DFT results

WC gives hexagonal diamond Si (P63/mmc) (remark: without LO-TO splitting) a highest zone-center phonon of 512 cm⁻¹. In the lab, it shows a highest zone-centre phonon of 516 cm⁻¹ (4-layer polytype, powder, Raman at room temperature). GGA-PBEsol gives Ba2TiTaO6 (#123) (-2% (110) biaxial strain) a strain normal to the (110) plane of 1.364 %.